DFT results

r2SCAN predicts that orthorhombic Li₂GeO₃ (Cmc2₁, no. 36) has a phonon frequency ω of the mode with the highest Raman intensity of 810 cm⁻¹, a percentage of the total Raman spectral area in the strongest line of 31, a Raman scattering efficiency of the most intense mode of 65 ×10⁻⁹ per cm per sr, a summed Raman efficiency ΣS_i (all peaks) of 210 ×10⁻⁹ per cm per sr and an average high-frequency dielectric constant ε∞ of 2.86.
r2SCAN gives tetragonal MgGa₆ (P4/mmm, no. 123) an unscreened free-electron (Drude) plasma energy of 8.91 eV, an energy of the lowest-lying plasmon of 13.68 eV, a plasmonic figure of merit −ε′/ε″ at 633 nm of 1.2, a solar absorptance at zero transmittance of 16 %, a visible light transmission (VLT) through a 10 nm film of 8 % and a hyperbolic bandwidth of 0.00 eV.
r2SCAN gives monoclinic Zr₂Nb₄Ge₃C₃ (C2/c, no. 15) a main component Vzz of the EFG tensor at Zr of -1.30 ×10²¹ V/m², an asymmetry parameter of the electric field gradient at Zr of 0.84, a Zr NQCC (absolute value) of 5.53 MHz and a highest Zr NQR frequency of 1.50 MHz.
r²SCAN+rVV10 gives monoclinic C₁₀H₁₆Cl₆ (C2/c, no. 15) a ∂Eg/∂p of -191 meV/GPa, a calculated ∂Eg/∂(ln V) of 2.50 eV, a calculated volume deformation potential of the minimum direct band gap of 0.70 eV and a bulk modulus of 13.1 GPa.
r2SCAN gives LaNi2Sn2 (I4/mmm) a real permittivity ε′ at 633 nm of 2.9 and an imaginary part of the dielectric function at 633 nm of 12.
LDA predicts that CaAl4As4Se (R3m) has a formation energy from the elements of -0.66 eV atom⁻¹.
r2SCAN predicts that trigonal SrGeWO₆ (P312, no. 149) (at a temperature of 300 K) has a phonon thermal conductivity in the a direction inside one 100 nm grain of 3.5 W m⁻¹ K⁻¹, a κL along b in a single 100 nm grain of 3.5 W m⁻¹ K⁻¹ and a lattice thermal conductivity κL of an individual 100 nm crystallite along the c axis of 2.1 W m⁻¹ K⁻¹.
r2SCAN gives skutterudite Co₂Ge₃S₃(011̄2) surface (R3̄, no. 148) (outermost layer half a plane of S, subsurface Ge₂S₂) a vacuum work function of 4.89 eV.
r²SCAN+rVV10 gives monoclinic TlBaTaSe₄ (P2₁/m, no. 11) a ΔE_hull of 13 meV atom⁻¹, a cohesive energy of the solid of 4.63 eV atom⁻¹, a density of 6.15 g/cc and a ΔHf (incl. SOC) of -1.217 eV atom⁻¹.
rev-vdW-DF2 gives rhombohedral PtTe (R3̄m, no. 166) (under uniaxial strain of +2.4% in the [11̄00] direction) (remark: without LO-TO splitting) a highest-frequency Γ mode without LO–TO splitting of 169 cm⁻¹. In the lab, PtTe (R-3m) shows a highest zone-centre phonon of 185.1 cm⁻¹ (film, Raman).
HSE06 + spin-orbit coupling predicts that ZnSc2Se4 (Fd-3m) has a S (undoped, 600 K) of -259 uV/K and a S (undoped, 900 K) of -172 uV/K.
r²SCAN shifted to the HSE06 gap gives monoclinic NaAlGe₂O₆ (C2/c, no. 15) a photon energy hν at the 1 per micron onset of direct absorption of 5.71 eV, a calculated absorption onset relative to the band gap of 0.21 eV, a photon energy hν at the 10 per micron onset of direct absorption of 6.51 eV, a linear absorption coefficient (direct transitions, 589 nm) of 0.00 per μm and a limiting efficiency of a 0.5-micrometre-thick solar cell based on the direct absorption spectrum of 0.0 %.
r²SCAN+U gives rhombohedral YbCoGaO₄ (R3m, no. 160) a Ga–O nearest-neighbor distance of 1.89 angstrom, a Co–O nearest-neighbor distance of 1.98 angstrom and an Yb–O nearest-neighbor distance of 2.22 angstrom.
HSE06 gives rhombohedral Ti₂GaN (R3m, no. 160) a lowest optical phonon frequency at Γ (imaginary shown as negative) of 122.0 cm⁻¹.
r2SCAN gives tetragonal LaNiAsN (P4/nmm, no. 129) an average QTAIM atomic volume of La of 19.9 Å^3, an average QTAIM atomic volume of Ni of 12.5 Å^3, an average QTAIM atomic volume of As of 16.3 Å^3 and an average QTAIM atomic volume of N of 15.0 Å^3.
rev-vdW-DF2 gives orthorhombic PdGeS₃ (Pnnm, no. 58) a density of 4.06 g/cc and an energy relative to the most stable decomposition products of 12 meV atom⁻¹. Experiment gives PdGeS3 (monoclinic) a density of 4.298 g/cm³ (X-ray density).
r2SCAN gives hexagonal ScAl₃C₃ (P6₃/mmc, no. 194) a lowest optical phonon frequency at Γ (imaginary shown as negative) of 59.27 cm⁻¹.
PBEsol predicts that chalcopyrite AgInTe₂ (under 4 GPa) has a volume per atom of 30.6 Å^3/atom. In the lab, AgInTe2 (I-42d) at ambient pressure shows a volume of 33.02 Å³/atom (diffraction).
r2SCAN predicts that trigonal Sc₂HfIr₂ (P3̄m1, no. 164) has a bulk modulus B0 of 144 GPa.
r2SCAN gives TbIr2Si2 (P4/nmm) a G of 71.8 GPa, an E of 192 GPa, a Poisson's ratio ν of 0.34, a density of 12 g/cc, a bulk modulus of 195 GPa and a universal anisotropy factor AU of 0.02.
r²SCAN+rVV10 gives orthorhombic SrMgSb₂ (Pnma, no. 62) a real permittivity ε′ at 633 nm of 5.2 and an imaginary part of the dielectric function at 633 nm of 8.1.
r²SCAN+U shifted to the HSE06 gap predicts that BiMnGaO5 (Pbam) has a long-wavelength refractive index of 2.40, a high-frequency dielectric constant ε∞ of 5.76, a refractive index n (λ = 589 nm) of 2.54, a static electronic birefringence of 0.090, a Δn(589 nm) of 0.116 and a photon energy hν at the 1 per micron onset of direct absorption of 2.72 eV.
PBEsol predicts that monoclinic Sr₂SnSiO₆ (P2₁, no. 4) has a bulk modulus B0 of 67 GPa.
r2SCAN gives Mg2NiCu5 (P4/mmm) a real permittivity ε′ at 633 nm of -15 and an imaginary part of the dielectric function at 633 nm of 12.
r²SCAN+rVV10 gives C20H16Cu2N4O21V8 (P-1) a G of 14.0 GPa, an E of 34.8 GPa, a Poisson's ratio ν of 0.24, a density of 2.46 g/cc, a bulk modulus of 18.8 GPa and a universal anisotropy factor AU of 2.6.
HSE06 + spin-orbit coupling predicts that electron transport in monoclinic BaTiO₃ (P2₁/m, no. 11) has a S (900 K, doping 1e+18 cm⁻³) of -673 uV/K, a S (900 K, doping 1e+19 cm⁻³) of -476 uV/K, a S (900 K, doping 1e+20 cm⁻³) of -289 uV/K and a S (900 K, doping 1e+21 cm⁻³) of -142 uV/K.
r²SCAN with HSE06 band edges gives Cl on O's site in Mg5(BO3)3F (Pnma) (site 8d at 0.01 0.14 0.81, in the growth that favours it most) a defect formation energy E^f for a mid-gap Fermi level of 2.15 eV.
r²SCAN+rVV10 predicts that cubic AgSc₅Se₈ (F4̄3m, no. 216) (at a temperature of 600 K) has a lattice thermal conductivity of 1.2 W m⁻¹ K⁻¹, a phonon thermal conductivity of the isotopically pure crystal of 1.2 W m⁻¹ K⁻¹, a lattice thermal conductivity at a grain size of 100 nm of 0.93 W m⁻¹ K⁻¹, a lattice heat diffusivity of 0.74 mm²/s, a ρc_v of 1.63 MJ/(m³ K) and a specific-heat-weighted anharmonic phonon linewidth in percent of frequency of 4.4.
r2SCAN predicts that tetragonal Mg₄Rh₃Cu (I4/mmm, no. 139) has a Bader partial charge averaged over Mg sites of 1.58 e, a Bader partial charge averaged over Rh sites of -1.78 e and a Bader partial charge averaged over Cu sites of -0.96 e.
r2SCAN predicts that amorphous Mo79W21 (remark: a learned potential made the glass; some cells are partly ordered) has a constant-volume specific heat (harmonic approximation, 100 K) of 0.142 J g⁻¹ K⁻¹, a constant-volume specific heat (harmonic approximation, 150 K) of 0.177 J g⁻¹ K⁻¹, a constant-volume specific heat (harmonic approximation, 200 K) of 0.193 J g⁻¹ K⁻¹, a constant-volume specific heat (harmonic approximation, 250 K) of 0.202 J g⁻¹ K⁻¹, a constant-volume specific heat (harmonic approximation, 300 K) of 0.206 J g⁻¹ K⁻¹ and a constant-volume specific heat (harmonic approximation, 400 K) of 0.211 J g⁻¹ K⁻¹.
r²SCAN+rVV10 gives monoclinic C₉H₁₁N₃O₂ (Cc, no. 9) a ∂Eg/∂p of -62.6 meV/GPa, a calculated ∂Eg/∂(ln V) of 0.70 eV, a calculated volume deformation potential of the minimum direct band gap of 0.55 eV and a bulk modulus of 11.2 GPa.
r2SCAN gives MgSc2S3 (P-3m1) a worst-axis resistivity scaling figure of merit ρ0 × λ of 230 ×10⁻¹⁶ Ω m².